DFT-HSE06 run on NiTeO2 (#166), neutral antisite Te on the Ni sublattice, 32-atom supercell finished: maximum local spin moment = 1.734 μB
DFT-HSE06 run on LaFeO3 (#167), ↑↑↓↓ finished: maximum local spin moment = 3.923 μB; vs experimental value: LaFeO3 (orthorhombic perovskite, Pnma): ordered moment 4.6 μB (for Fe)
r2SCAN+rVV10 run on Ba2IrNiO6 (Fm-3m), +3% biaxial strain in the (001) plane finished: maximum local spin moment = 1.753 μB, E(ε) − E(0) = 15.66 meV/atom, average in-plane stress (σ_xx + σ_yy)/2 (tensile > 0) = 6.145 GPa
DFT-PBEsol run on MgVO3 (#63), (110) surface, 9.3 Å thick film finished: maximum local spin moment = 0.747 μB
DFT-PBEsol run on Ru4Co7Ni (P3m1), Pt substituting for Ru (site 4 of 4), 25% Pt (remark: doubtful) finished: maximum local spin moment = 1.773 μB
optB86b-vdW+U run on GdVO4 (P2/c), on the lattice of GdTaO4 finished: maximum local spin moment = 6.844 μB
DFT-r2SCAN run on Ga3AlP4 (#24), neutral P vacancy (next to 4 Ga), 32-atom supercell finished: maximum local spin moment = 0.075 μB
HISS run on TiVBr6 (P-31m), on the lattice of HfVBr6 finished: maximum local spin moment = 2.590 μB
r2SCAN+rVV10 run on weberite Na2NiCrF7 (remark: not the ground state) finished: maximum local spin moment = 2.565 μB
DFT-r2SCAN run on Sr2FeNbO6 (#12) (remark: not the ground state) finished: maximum local spin moment = 4.093 μB
DFT-r2SCAN run on CuB2O4 (#15) (remark: not the ground state) finished: maximum local spin moment = 0.714 μB
HISS run on Mn2CrGeS6 (R3), +4.5% uniaxial strain along [0001] finished: maximum local spin moment = 3.956 μB
OFR2 run on ErPO4 (I41/amd) finished: maximum local spin moment = 2.863 μB
DFT-r2SCAN run on Mg3ZnV2O8 (R-3m), -1.2% uniaxial strain along [0001] finished: maximum local spin moment = 1.033 μB, E(ε) − E(0) = 1.186 meV/atom, uniaxial tensile stress (negative in compression) = -2.795 GPa
DFT-PBEsol run on BaEuCu2Se2F2 (#99), under biaxial strain of -2% in the (001) plane finished: maximum local spin moment = 6.617 μB, E(ε) − E(0) = 4.751 meV/atom, average in-plane stress (σ_xx + σ_yy)/2 (tensile > 0) = -2.004 GPa
DFT-HSE06 run on SrCoF6 (#166) (remark: doubtful: a missing or small moment may come from starting with too little spin, or none) finished: maximum local spin moment = 0.982 μB
PBE0 run on Na3CrBr6 (P-31c) finished: maximum local spin moment = 3.061 μB
r2SCAN+rVV10 run on Cd2MnI5Cl (#8), uniaxially strained by +1.5% along [100] finished: maximum local spin moment = 4.530 μB, E(ε) − E(0) = 0.928 meV/atom, uniaxial tensile stress (negative in compression) = 0.578 GPa
DFT-HSE06 run on UAu2 (#65), under biaxial strain of +2% in the (001) plane (remark: doubtful: the result may have an error that comes from the set-up or the analysis) finished: maximum local spin moment = 2.533 μB; vs experimental value: unstrained UAu2 (P6/mmm): ordered moment 1 μB (for U, 2 K, magnetometry and neutron diffraction)
r2SCAN+D3(BJ) run on WMoVSe6 (#8), two-dimensional structure, 2 layers thick finished: maximum local spin moment = 0.942 μB
DFT-PBEsol run on NaGdO2 (#166) finished: maximum local spin moment = 6.770 μB
DFT-r2SCAN run on Cs2RbMnO4 (#44), (100) surface, 9.4 Å thick film finished: maximum local spin moment = 1.556 μB
DFT-PBEsol run on SrMnSb2 (#129) finished: maximum local spin moment = 3.542 μB; vs experimental value: SrMnSb2 (orthorhombic Pnma): ordered moment 4 μB (single crystal, for Mn, 80 K, single-crystal neutron diffraction)
PBEsol+SOC run on Eu2Zn7Al (#115) finished: maximum local spin moment = 6.437 μB, maximum absolute m_orb over all atomic sites = 0.470 μB
HISS run on BaVSn2F8 (#2) finished: maximum local spin moment = 2.450 μB
SCAN+rVV10 run on MnGe2SeTe2 (#156) (remark: not the ground state) finished: maximum local spin moment = 4.374 μB